W$_2$S$_3$Se (Pmm2) (+2% uniaxial strain along [001]) was studied in PBE+D3(BJ), where its longest Se–neighbour distance in the first coordination sphere equals 2.544 Å and its average Poisson strain equals -0.334 %.

Within r2SCAN, LiSmMnO4 (I4mm) (remark: 4f moments left out) is found to have a magnetic moment of 0.0 μB/atom.

Within HSE06, K$_2$SnAs$_2$S$_6$ (P$\bar{3}$) is found to have a theoretical band gap of 1.9 eV. Experimentally, it has an optical gap of 1.89 eV (at an unstated temperature, by diffuse reflectance, on a powder).

Within r2SCAN, Th$_2$N$_2$Se (P$\bar{3}$m1) is found to have a ρ$_{calc}$ of 9.32 g/cm^3, a decomposition energy ΔE$_d$ (compound minus competing phases) of -309 meV/atom and a crystal binding energy relative to isolated atoms of 7.00 eV atom⁻¹. In the lab, it shows a density of 9.43 g/cm³ (Ce2O2S type, X-ray density, X-ray diffraction).